formula  space group  functional  Mn²⁺ emission energy [eV]
ordered MgSe0.5S0.5  P-4m2  a hybrid's calculation of manganese's light (HSE06 ΔSCF on r2SCAN+U's structure, scaled to measurement)  2.2
CaCdBe2F8  I-4  a hybrid's calculation of manganese's light (HSE06 ΔSCF on r2SCAN+U's structure, scaled to measurement)  2.62
GaMg2N4P  Pmn21  a hybrid's calculation of manganese's light (HSE06 ΔSCF on r2SCAN+U's structure, scaled to measurement)  1.849